First-principles data

We ran phonons alone in r2SCAN, at 300 K on LaB₂C₂ (P4/mbm, no. 127) and found that its mean free path of electrons at 300 K in r2SCAN, with any correction for spin-orbit coupling is 12.8 nm and its phonon-limited resistivity at 300 K is 14.41 μΩ cm. We ran r²SCAN on SrCaCuGe₃ (Fmmm, no. 69) and found that its bulk modulus is 61 GPa. We ran r²SCAN on CaY₃Pt₄ (I4/mmm, no. 139) and found that its mean Bader basin volume (Ca) is 12.4 Å³, its mean Bader basin volume (Y) is 14.4 Å³ and its mean Bader basin volume (Pt) is 28.1 Å³. When Sc₄FeAu₃ (P4/mmm, no. 123) is calculated with r²SCAN, the mean Bader basin volume (Sc) is 11.1 Å³, the mean Bader basin volume (Fe) is 22.6 Å³ and the mean Bader basin volume (Au) is 27.4 Å³. We ran GW (G0W0 from r2SCAN) on rhombohedral perovskite lanthanum aluminate and found that its calculated band gap is 6.0 eV. Measurements on it find a band gap of 5.5 eV (rhombohedral perovskite, single crystal, 300 K, VUV optical absorption). When La₂Ir₃Pd₂B₄ (Fmmm, no. 69) is calculated with r²SCAN, the shear modulus is 70.1 GPa, the Young's modulus is 187 GPa, the Poisson ratio is 0.34, the density is 11.4 g/cm³, the hydrostatic bulk modulus is 188 GPa and the universal anisotropy index is 0.63. When Bi₂Sb₂TeSe₅ (P2₁/m, no. 11) (scheme: MBD-FI, parts: layers) is calculated with HSE06+MBD-FI (on r2SCAN+rVV10's structures), the exfoliation energy in HSE06+MBD-FI is 11.1 meV/Å². We ran GGA-PBEsol on Nb₂IrRh (P4/mmm, no. 123) and found that its elastic constant C13 is 193.8 GPa, its elastic constant C33 is 439.0 GPa, its elastic constant C44 is 131.4 GPa, its Drude plasma energy (mean over directions) is 7.168 eV, its Drude plasma energy (in the basal plane) is 7.604 eV and its Drude plasma energy (along c) is 6.205 eV. We ran r2SCAN shifted to the HSE06 gap with spin–orbit coupling on WTe2 (P-6m2) and found that its calculated onset above band gap is 0.08 eV, its onset of direct absorption at 10 per μm is 1.73 eV, its direct absorption at 589 nm is 22 per μm and its efficiency of an ideal solar cell 0.5 μm thick by direct absorption is 30.0 %. When Ni₂HfGe (Cmcm, no. 63) is calculated with r²SCAN, the field gradient Vzz (Ni) is -2.08 ×10²¹ V/m², the field gradient's asymmetry (Ni) is 0.69, the quadrupole coupling size (Ni) is 8.13 MHz, the highest NQR line (Ni) is 4.37 MHz, the field gradient Vzz (Hf) is -7.31 ×10²¹ V/m² and the field gradient's asymmetry (Hf) is 0.26. When Ta2Se (P4/nmm) (-0.8% uniaxial strain along [110]) is calculated with rVV10, the density of states within about 0.2 eV of the Fermi level is 0.714 states/eV per atom, the energy relative to the unstrained cell is 0.968 meV/atom and the uniaxial stress, positive in tension is -1.857 GPa. We ran HSE on N on S's site in KBi2CuS4 (Cmc21) (site 4a at 0 0.27 0.64) (remark: further charges may be stable) and found that its transition level above valence band (+1/0) is 0.02 eV, its transition level below conduction band (+1/0) is 1.48 eV, its transition level above valence band (0/-1) is 0.26 eV and its transition level below conduction band (0/-1) is 1.24 eV. When rock-salt NbC (Fm-3m) is calculated with PBE0, the bulk modulus is 334 GPa. When it is measured, the bulk modulus is 300 GPa (room-temperature experiment of Brown et al. 1966). We ran r2SCAN+U on InVO(PO₄) (P-1, no. 2) and found that its bulk over shear modulus is 1.72, its longitudinal sound speed is 6.40 km/s, its transverse sound speed is 3.67 km/s, its mean sound speed is 4.07 km/s, its Debye temperature is 535 K and its minimum lattice thermal conductivity is 1.5 W/(m K). We ran r²SCAN on Hg2Zn2Se3Te (Cm) (+2.4% biaxial strain in the (001) plane) (remark: doubtful: the gap is so narrow that the bands may be crossed or inverted) and found that its calculated smallest direct gap is 0.128 eV. We ran r²SCAN on B2 ScPd and found that its shear modulus is 40 GPa and its Young's modulus is 107 GPa.